Al$_{2}$SnZnMg [I4mm] by PET-OMAD-S (machine-learned potential) (remark: without LO-TO splitting) => maximum zone-center phonon frequency (no LO-TO splitting) 283 cm-1
AlIr$_{3}$V$_{2}$ [P4/mmm] by SevenNet-l3i5 (machine-learned potential) => V/N 14 Å³ per atom
amorphous Al$_{50}$N$_{50}$, point defect $\mathrm{Cl_{N}}$, averaged over sites by r²SCAN (remark: the same calculation in HSE06 failed its lab check in oxides; a learned potential made the glass) => trap level E$_{t}$ − E$_{v}$ (2+/+) 1.75 eV, trap level E$_{t}$ − E$_{v}$ (+/0) 1.73 eV, trap level E$_{t}$ − E$_{v}$ (2+/0) 1.74 eV
BaMn$_{2}$CmO$_{5}$ [P4/mmm] by r²SCAN+U => absolute local spin moment on Mn including SOC 3.69 μ_B, Cm spin moment magnitude (with SOC) 6.32 μ_B, total spin magnetization with SOC 6.80 μB per formula unit
Ga$_{4}$BAs$_{4}$Sb [R3m] by vdW-DF-C09 => electronic DOS in a window of about ±0.2 eV centered on the Fermi energy 0.048 states/eV per atom
BaLuFe4O7 [P21] by HSE => calculated band-gap energy 2.3 eV
LiTiO2 [I41/amd] by r²SCAN+DMFT at 600 K with no U on the anions, paramagnetic, from the conductivity under 0.5 eV => plasma energy from the DMFT conductivity integrated up to 0.5 eV 3.82 eV
strontium tetraborate (SrB$_{4}$O$_{7}$) [Pmn2$_{1}$] by r²SCAN+D4 => calculated band-gap energy 8.1 eV [lab value: optical gap = 10.33 eV (orthorhombic Pmn21, optical absorption edge)]
PaY$_{2}$Na$_{2}$S$_{6}$ [C2/m] by r²SCAN+rVV10 => Pa magnetic moment 0.90 μ_B
Ni$_{4}$Cu$_{3}$CaO$_{12}$ [Im$\bar{3}$] by r²SCAN+U => μ_0M_s 0.19 T, spin polarization P at the Fermi energy 100 %
ZnPd$_{3}$Lu$_{2}$Si$_{4}$ [P$\bar{4}$m2] by GGA-PBEsol => density 8.644 g/cm3, mean distance to the closest neighbouring atom 2.516 Å, a-axis lattice constant 3.908 Å, lattice parameter c 10.65 Å, ⟨d$_{NN}$⟩ (Lu site, 16-fold coordination) 3.156 Å
C$_{6}$H$_{4}$Cu$_{2}$N$_{4}$S$_{2}$ [P2$_{1}$/c] by r²SCAN+rVV10 => stiffness coefficient c$_{44}$ 10.8 GPa, stiffness coefficient c$_{55}$ 10.0 GPa, stiffness coefficient c$_{66}$ 5.5 GPa, stiffness coefficient c$_{15}$ 13.5 GPa, stiffness coefficient c$_{25}$ 0.4 GPa, stiffness coefficient c$_{35}$ -2.6 GPa
GaNbTi$_{2}$H(001) surface [P4/mmm] by GGA-PBEsol => surface energy per unit area 2.2 J/m2
Li2CN2 [I4/mmm] by r²SCAN => energy separation between the two highest valence bands 0.00 eV
BiMoAs [C2/m] by OFR2 => ΔE$_{f}$ 0.1 eV per atom
ZnCd$_{2}$Rb$_{3}$F$_{9}$ [P$\bar{3}$m1] by r²SCAN => mean Bader charge on rubidium atoms 0.91 e, mean Bader charge on cadmium atoms 1.49 e, mean Bader charge on zinc atoms 1.52 e, mean Bader charge on fluorine atoms -0.80 e
tetragonal AlInAs$_{2}$(112) [zincblende (110)] on tetragonal InGaAs$_{2}$(112) [zincblende (110)], coincidence cell 2 by HSE (remark: not checked against measurements) => VBO (AlInAs$_{2}$ relative to InGaAs$_{2}$) -0.24 eV, CBO (AlInAs$_{2}$ relative to InGaAs$_{2}$) 0.59 eV
CaLaO(BO3) [Pnma] by r²SCAN => La 5d electron count per atom (filled states) 1.1, lanthanum 5d band centre (filled states only, valence band top at zero) -2.12 eV, La 4f electron count per atom (filled states) 0.2, lanthanum 4f band centre (filled states only, valence band top at zero) -1.05 eV, B 2p electron count per atom (filled states) 1.0, boron 2p band centre (filled states only, valence band top at zero) -4.11 eV
4H-SiC [P63mc], interstitial F next to interstitial F by HSE => E$_{b}$ (positive if bound) for E$_{F}$ at midgap 0.44 eV, E$_{b}$ (positive if bound) for E$_{F}$ at the CBM -0.43 eV, E$_{b}$ (positive if bound) for neutral pair from neutral constituents 3.58 eV
Sc$_{2}$Ti$_{6}$O [P$\bar{3}$m1] by r²SCAN => electronic DOS in a window of about ±0.2 eV centered on the Fermi energy 0.878 states/eV per atom
zinc-blende MgSe [F-43m], +1.6% biaxial strain in the (001) plane by PET-OMat-S+D3(BJ) (machine-learned potential) => V/N 26 Å³ per atom
C7H7CaNO6 [C2/c] by r²SCAN+rVV10 => C 2p electron count per atom (filled states) 2.5, carbon 2p band centre (filled states only, valence band top at zero) -4.61 eV, O 2p electron count per atom (filled states) 4.9, oxygen 2p band centre (filled states only, valence band top at zero) -2.43 eV, N 2p electron count per atom (filled states) 3.7, nitrogen 2p band centre (filled states only, valence band top at zero) -3.35 eV
NiFeO$_{5}$P [Pnma], at a temperature of 300 K by r²SCAN+U => lattice thermal conductivity along the a axis within a single 100 nm grain 3.0 W/m·K, lattice contribution to the thermal conductivity along b within one grain of size 100 nm 4.4 W/m·K, c-axis κ$_{ph}$ within one 100 nm crystallite 3.1 W/m·K
Sc2CuO4 [I4/mmm] by r²SCAN => electronic DOS in a window of about ±0.2 eV centered on the Fermi energy 0.088 states/eV per atom
AgPd$_{6}$Mn$_{5}$ [Immm] by r²SCAN => V/N 15 Å³ per atom
Ba2SrCo2O6 [R-3m] by r²SCAN+U => calculated band-gap energy 2.3 eV
Na$_{2}$TeF$_{6}$ [P$\bar{3}$1m] by r²SCAN => energy above hull (E$_{hull}$) 64 meV per atom, cohesive energy per atom 3.63 eV per atom, density 3.69 g/cm3, formation energy with SOC -2.541 eV per atom
B3 aluminum arsenide, $\mathrm{H_{i}}$-$\mathrm{Si_{Al}}$ associate by HSE (remark: shallow levels aren't counted) => highest stable charge state 2 e, minimum stable defect charge q 0 e
B1 yttrium antimonide by PET-MAD-S 1.6 (machine-learned potential) => longitudinal wave velocity of the polycrystalline aggregate 4.260 km/s, shear sound speed (polycrystalline) 2.475 km/s, Debye characteristic temperature from elastic data 263.6 K
NiCuO$_{2}$ [C2/m] by r²SCAN+U => u$_{rms}$(O) along a at 298 K 0.083 Å, root-mean-square displacement of oxygen atoms along b at 298 K 0.067 Å, u$_{rms}$,∥c(O, 298 K) 0.070 Å
Sn$_{2}$HgMgP$_{4}$ [I$\bar{4}$], point defect $\mathrm{Al_{Mg}}$, at the chemical potential limit most favorable to the defect by r²SCAN+rVV10 with HSE06 band edges => ΔH$_{f}$ (E$_{F}$ = E$_{VBM}$ + E$_{g}$/2) -0.04 eV
MnYC$_{2}$ [Amm2] by r²SCAN => worst-axis resistivity scaling figure of merit ρ$_{0}$ × λ 33.8 ×10⁻¹⁶ Ω m², spin polarization of the current -7 %